[measured] YBO3 (Cmcm, Z = 12, diffraction): unit cell volume = 654 Å³
[measured] BAs (zincblende, F-43m, Z = 4, 298 K): unit cell volume = 109 Å³
[measured] C10H9IO2S (P-1, 46 atoms per cell, 298 K, diffraction): unit cell volume = 548 Å³
[measured] Hg (A10, rhombohedral, R-3m, 3 atoms per cell, hexagonal axes): unit cell volume = 69 Å³
[measured] CsBiF6 (R-3, hexagonal axes, 24 atoms per cell, diffraction): unit cell volume = 451 Å³
[measured] UH13C2Se2NO12 (P-1, Z = 2, 293 K, diffraction): unit cell volume = 680 Å³
[measured] Ba5Ta4O15 (P-3m1, 24 atoms per cell, powder XRD): unit cell volume = 343 Å³
[measured] Se (grey, hexagonal (A8), P3121, 3 atoms per cell, 293 K): unit cell volume = 82 Å³